crystal, symmetry, system, theory, remark, result, measured
monoclinic C10H10O2S2, "C2/c, monoclinic", (010) plane strained biaxially by +0.75%, rVV10, -, atomic volume 10.3 Å^3/atom, "unstrained C10H10O2S2 (C2/c): volume 10.54 Å³/atom (153 K, diffraction)"
trigonal TaSnTiS6, "P3m1, trigonal", [11-20] axis strained uniaxially by +1%, HSE06+D3(BJ), -, "density of states within about 0.2 eV of the Fermi energy 0.228 states/eV per atom; ΔE vs. the undeformed cell 0.830 meV/atom; uniaxial stress (+ tensile, − compressive) 1.457 GPa", -
YHfN2, R-3m, -, r2SCAN, -, intrinsic resistivity at 300 K 12.4 micro-ohm cm, -
Sr2AlPaO6, P21/c, -, r2SCAN, -, mean atoms-in-molecules (AIM) basin volume for Sr 16.2 Å3; mean atoms-in-molecules (AIM) basin volume for Al 3.3 Å3; mean atoms-in-molecules (AIM) basin volume for Pa 14.9 Å3; mean atoms-in-molecules (AIM) basin volume for O 13.7 Å3, -
orthorhombic Zn3RhNi2, "Cmmm, orthorhombic", -, r2SCAN, -, real dielectric function ε1(633 nm) -5.8; imaginary dielectric function ε2(633 nm) 19, -
orthorhombic RbLiB2H8, "Cmc2_1, orthorhombic", p-type carriers, HSE06 with spin–orbit coupling, "The holes are so heavy that they may hop rather than move in bands, which the calculation assumes", 900 K Seebeck coefficient when doped to 1e+18 carriers per cubic centimeter 902 uV/K; 900 K Seebeck coefficient when doped to 1e+19 carriers per cubic centimeter 703 uV/K; 900 K Seebeck coefficient when doped to 1e+20 carriers per cubic centimeter 505 uV/K; 900 K Seebeck coefficient when doped to 1e+21 carriers per cubic centimeter 306 uV/K, -
tetragonal NaS2(110) slab, "I-42d, tetragonal", "terminated by S over 2 S, from the bulk band edges", HSE06, -, E_vac − E_CBM 3.42 eV, -
I4/mmm TiH2(112) on Ia-3d Gd3Ga5O12(110), -, -, r²SCAN+rVV10, this method failed a lab check: work of separation, W_sep 2.27 J/m2, -
orthorhombic AlNiIrY2, "Imm2, orthorhombic", -, LDA, -, density of states within about 0.2 eV of the Fermi energy 0.790 states/eV per atom, -
triclinic Sc6C2PSe3, "P-1, triclinic", "neutral V_{Sc} center (next to 2 C, 1 P and 3 Se), 36-atom simulation cell", r2SCAN, -, mean radial shift ⟨Δr⟩ of the defect's first neighbours (negative if inward) 0.098 Å; maximum displacement of a host atom from its unrelaxed position 0.262 Å, -
orthorhombic Sn3Nb10Ge3, "Fmm2, orthorhombic", -, r2SCAN, -, shear modulus μ 91 GPa; modulus of elasticity in tension 232 GPa, -
tetragonal BiNi9Mn2, "P4/mmm, tetragonal", -, r2SCAN, -, average QTAIM charge of Mn 0.69 e; average QTAIM charge of Ni -0.18 e; average QTAIM charge of Bi 0.27 e, -
orthorhombic Sn2CoCu4Ag, "Pmm2, orthorhombic", (010) plane strained biaxially by +1%, PBEsol+DMFT, -, maximum dynamically screened moment of a d shell in the paramagnetic state 0.882 μB; largest instantaneous d-shell magnetic moment 1.570 μB; effective mass enhancement 1.932, -
tetragonal Co2Y5Ge, "I4/mcm, tetragonal", -, r2SCAN, -, net spin moment 0.00 μ_B/atom, -
monoclinic PtPd6Ti2, "C2/m, monoclinic", -, r2SCAN, -, shear modulus μ 69.3 GPa; modulus of elasticity in tension 186 GPa; Poisson ratio (ν) 0.34; density 11.5 g/cc; incompressibility K 199 GPa; universal anisotropy index A^U 1.3, -
Cmc2_1 Zn2PN3(100) grown on P4_2/nmc HfO2(100), -, -, r²SCAN+rVV10, -, W_sep 1.30 J/m2; minimum atom–atom distance between film and substrate 1.94 Å; interfacial dipole 0.63 eV, -
Ti2TaAg, P4/mmm, -, r2SCAN, -, nearest-neighbour bond length d(Ti–Ta) 2.90 Å; nearest-neighbour bond length d(Ti–Ag) 2.92 Å, -
orthorhombic InFe2Y, "Pmma, orthorhombic", -, r2SCAN, -, bare plasma frequency ωpl 3.44 eV; Fermi-surface rms average of vF 3.77 ×10⁵ m/s; product of resistivity and mean free path 18.0 ×10⁻¹⁶ Ω m²; smallest intraband plasma frequency 3.19 eV; ħω_p (max) 3.84 eV; resistivity scaling figure of merit ρλ for the best axis 15.8 ×10⁻¹⁶ Ω m², -
tetragonal AlRhSc2, "P4/mmm, tetragonal", -, r2SCAN, -, "abs. cross section per particle volume (small sphere in water, 400–700 nm) 16 μm²/μm³; abs. cross section per particle volume (small sphere in water, 700–1350 nm) 6.3 μm²/μm³", -
tetragonal RhCoTi2, "P4/mmm, tetragonal", -, r2SCAN, -, average QTAIM charge of Ti 1.38 e; average QTAIM charge of Co -1.00 e; average QTAIM charge of Rh -1.76 e, -
rhombohedral Cd2HgO3, "R-3m, rhombohedral", "V_{Cd} center, μi fixed by the host's decomposition phases", r²SCAN with HSE06 band edges, further charges may be stable, "formation energy (charge +2, Fermi level at VBM) 3.12 eV; formation energy (charge +1, Fermi level at VBM) 3.71 eV; formation energy (charge 0, Fermi level at VBM) 4.60 eV; formation energy (charge -1, Fermi level at VBM) 4.82 eV; formation energy (charge -2, Fermi level at VBM) 5.55 eV", -
InAg2Ce Heusler compound, -, -, r2SCAN, -, density 8.60 g/cc, -
c-In2O3, -, Zr_{In}-V_{In} pair, HSE06, Zr_In–v_In(+2) can rearrange into a lower defect; the host may rearrange around Zr_In–v_In(+2); the host may rearrange around v_In(+1), binding energy (positive if bound) for (Zr_{In}-V_{In})²⁺ formed from Zr_{In}⁺ + V_{In}⁺ 0.23 eV, -
Sc2GeO5, C2/c, -, r2SCAN, -, electron band mass 1.50 m_0, -
trigonal Hf6N, "P-31m, trigonal", -, r2SCAN, -, mean Hf on-site force constant 164 N/m; mean N on-site force constant 194 N/m, -
AuCdSb, F-43m, holes, r²SCAN with spin–orbit coupling, "The undoped crystal's own electrons and holes change the coefficient by 10 μV/K or more up to 10²¹ per cm³ at 300 K, up to 10²¹ at 600 K and up to 10²¹ at 900 K, and the second set's often at heavier doping and lower temperature too. Those values hang on the overlap, and on giving electrons and holes the same relaxation time. r2SCAN can close a real gap. HSE06 gives these bands no gap", 300 K Seebeck coefficient when doped to 1e+18 carriers per cubic centimeter 2 uV/K; 300 K Seebeck coefficient when doped to 1e+19 carriers per cubic centimeter 2 uV/K; 300 K Seebeck coefficient when doped to 1e+20 carriers per cubic centimeter 2 uV/K; 300 K Seebeck coefficient when doped to 1e+21 carriers per cubic centimeter 3 uV/K, -
tetragonal Cu3Ba2O4I2, "I4/mmm, tetragonal", -, r2SCAN, -, net spin moment 0.08 μ_B/atom, -
tetragonal CuNi2Hf(100) slab, "I4/mmm, tetragonal", 7.5 Å thick layer, PBEsol, -, density of states within about 0.2 eV of the Fermi energy 0.849 states/eV per atom, -
monoclinic Mn2NiSe4, "C2/m, monoclinic", -, r2SCAN, -, Ni local moment -1.17 μB; Mn local moment 3.82 μB, -
Y2CoPt3Si4, P-4m2, -, r2SCAN, -, net spin moment 0.00 μ_B/atom, -
MgSc2Te4, R-3m, -, DD-RSH-CAM, -, calculated VBM–CBM gap 1.84 eV, -
monoclinic In2Au7SrSi2, "C2/m, monoclinic", -, r2SCAN, -, density of states at the Fermi level with spin-orbit coupling 0.37 per eV per atom, -